IrHfH3 (#63) was studied in DFT-r2SCAN, where its frequency of the highest optical mode at q = 0 neglecting LO–TO splitting equals 1818 cm-1, its minimum optical vibrational frequency equals 79 cm-1 and its vibrational frequency of hydrogen moving in phase with its own copies equals 1098 cm-1. Measurements on Ba(ClO3)2·H2O (C2/c) find a highest zone-centre phonon of 3582 cm⁻¹ (90 K, vibrational spectroscopy). Ba(ClO3)2·H2O (C2/c) was studied in DFT-r2SCAN, where its frequency of the highest optical mode at q = 0 neglecting LO–TO splitting equals 3717 cm-1, its frequency of the most intense Raman mode in the 700–1400 cm⁻¹ range equals 937 cm-1, its scattering efficiency S of the strongest band at Raman shifts from 700 to 1400 cm⁻¹ equals 101.4 10⁻⁹ per cm and steradian, its total Raman efficiency S_tot in the 700–1400 cm⁻¹ window without LO lines equals 203.3 10⁻⁹ per cm and steradian and its integrated intensity of the strongest Raman peak between 700 and 1400 cm⁻¹ relative to the whole spectrum equals 26 %. Within DFT-r2SCAN, Hg2LuNaO4 (#15) is found to have a frequency of the highest optical mode at q = 0 neglecting LO–TO splitting of 685 cm-1, a Raman shift of the most intense peak of 685 cm-1, a Raman scattering efficiency of the strongest peak above 50 cm⁻¹ of 987.5 10⁻⁹ per cm and steradian, a combined scattering efficiency of all Raman peaks above 50 cm⁻¹ (longitudinal optical phonons omitted) of 1657.8 10⁻⁹ per cm and steradian and an integrated intensity of the strongest Raman peak relative to the total above 50 cm⁻¹ (LO modes excluded) of 60 %. Within r2SCAN+rVV10, LiSbF6 (#148) is found to have a frequency of the highest optical mode at q = 0 neglecting LO–TO splitting of 644 cm-1, a frequency of the most intense Raman mode in the 120–400 cm⁻¹ range of 293 cm-1, a scattering efficiency S of the strongest band at Raman shifts from 120 to 400 cm⁻¹ of 17.7 10⁻⁹ per cm and steradian, a total Raman efficiency S_tot in the 120–400 cm⁻¹ window without LO lines of 34.7 10⁻⁹ per cm and steradian and an integrated intensity of the strongest Raman peak between 120 and 400 cm⁻¹ relative to the whole spectrum of 15 %. TlAgTe2 (I-4m2) was studied in DFT-r2SCAN, where its frequency of the highest optical mode at q = 0 neglecting LO–TO splitting equals 177 cm-1 and its minimum optical vibrational frequency equals -41 cm-1. Within r2SCAN+rVV10, CsPS2F2 (#38) is found to have a frequency of the highest optical mode at q = 0 neglecting LO–TO splitting of 828 cm-1, a frequency of the most intense Raman mode in the 120–400 cm⁻¹ range of 233 cm-1, a scattering efficiency S of the strongest band at Raman shifts from 120 to 400 cm⁻¹ of 83.0 10⁻⁹ per cm and steradian, a total Raman efficiency S_tot in the 120–400 cm⁻¹ window without LO lines of 178.0 10⁻⁹ per cm and steradian and an integrated intensity of the strongest Raman peak between 120 and 400 cm⁻¹ relative to the whole spectrum of 13 %. Within DFT-r2SCAN, RbSO3Br (#164) is found to have a frequency of the highest optical mode at q = 0 neglecting LO–TO splitting of 1258 cm-1. Within DFT-r2SCAN, Ba9Nb2O24P4 (#164) (window: 120 400) is found to have a frequency of the highest optical mode at q = 0 neglecting LO–TO splitting of 1101 cm-1. SbF3 (#173) was studied in r2SCAN+rVV10, where its frequency of the highest optical mode at q = 0 neglecting LO–TO splitting equals 558 cm-1, its frequency of the most intense Raman mode in the 120–400 cm⁻¹ range equals 214 cm-1, its scattering efficiency S of the strongest band at Raman shifts from 120 to 400 cm⁻¹ equals 68.3 10⁻⁹ per cm and steradian, its total Raman efficiency S_tot in the 120–400 cm⁻¹ window without LO lines equals 167.5 10⁻⁹ per cm and steradian and its integrated intensity of the strongest Raman peak between 120 and 400 cm⁻¹ relative to the whole spectrum equals 15 %. Within r2SCAN+rVV10, Tl4PtRbTe2 (#123) is found to have a frequency of the highest optical mode at q = 0 neglecting LO–TO splitting of 115 cm-1, a minimum optical vibrational frequency of 27 cm-1 and a vibrational frequency of rubidium moving in phase with its own copies of 55 cm-1. NbLaBa2O6 (#12) was studied in DFT-r2SCAN, where its frequency of the highest optical mode at q = 0 neglecting LO–TO splitting equals 763 cm-1, its frequency of the most intense Raman mode in the 120–400 cm⁻¹ range equals 379 cm-1, its scattering efficiency S of the strongest band at Raman shifts from 120 to 400 cm⁻¹ equals 60.1 10⁻⁹ per cm and steradian, its total Raman efficiency S_tot in the 120–400 cm⁻¹ window without LO lines equals 152.7 10⁻⁹ per cm and steradian and its integrated intensity of the strongest Raman peak between 120 and 400 cm⁻¹ relative to the whole spectrum equals 10 %. RbAlO2 (I-42d) was studied in r2SCAN+rVV10, where its frequency of the highest optical mode at q = 0 neglecting LO–TO splitting equals 892 cm-1, its frequency of the most intense Raman mode in the 120–400 cm⁻¹ range equals 234 cm-1, its scattering efficiency S of the strongest band at Raman shifts from 120 to 400 cm⁻¹ equals 10.3 10⁻⁹ per cm and steradian, its total Raman efficiency S_tot in the 120–400 cm⁻¹ window without LO lines equals 11.3 10⁻⁹ per cm and steradian and its integrated intensity of the strongest Raman peak between 120 and 400 cm⁻¹ relative to the whole spectrum equals 55 %. In the lab, NbLaO4 (C2/c) shows a highest zone-centre phonon of 803 cm⁻¹ (at room temperature, by Raman spectroscopy, on a polycrystal). Within DFT-r2SCAN, NbLaO4 (#88) is found to have a frequency of the highest optical mode at q = 0 neglecting LO–TO splitting of 807 cm-1, a frequency of the most intense Raman mode in the 700–1400 cm⁻¹ range of 807 cm-1, a scattering efficiency S of the strongest band at Raman shifts from 700 to 1400 cm⁻¹ of 295.6 10⁻⁹ per cm and steradian, a total Raman efficiency S_tot in the 700–1400 cm⁻¹ window without LO lines of 295.6 10⁻⁹ per cm and steradian and an integrated intensity of the strongest Raman peak between 700 and 1400 cm⁻¹ relative to the whole spectrum of 24 %. In4CsAs2 (#139) was studied in DFT-r2SCAN, where its frequency of the highest optical mode at q = 0 neglecting LO–TO splitting equals 215 cm-1, its minimum optical vibrational frequency equals 21 cm-1 and its vibrational frequency of cesium moving in phase with its own copies equals 32 cm-1. NaBO2 (#167) was studied in DFT-r2SCAN, where its frequency of the highest optical mode at q = 0 neglecting LO–TO splitting equals 1582 cm-1, its position of the strongest Raman peak above 50 cm⁻¹ equals 627 cm-1, its Raman scattering efficiency of the strongest peak above 50 cm⁻¹ equals 25.3 10⁻⁹ per cm and steradian, its combined scattering efficiency of all Raman peaks above 50 cm⁻¹ (longitudinal optical phonons omitted) equals 69.3 10⁻⁹ per cm and steradian and its integrated intensity of the strongest Raman peak relative to the total above 50 cm⁻¹ (LO modes excluded) equals 37 %. Within DFT-r2SCAN, YNaBr4 (#13) is found to have a frequency of the highest optical mode at q = 0 neglecting LO–TO splitting of 212 cm-1, a frequency of the most intense Raman mode in the 120–400 cm⁻¹ range of 153 cm-1, a scattering efficiency S of the strongest band at Raman shifts from 120 to 400 cm⁻¹ of 59.6 10⁻⁹ per cm and steradian, a total Raman efficiency S_tot in the 120–400 cm⁻¹ window without LO lines of 121.8 10⁻⁹ per cm and steradian and an integrated intensity of the strongest Raman peak between 120 and 400 cm⁻¹ relative to the whole spectrum of 19 %.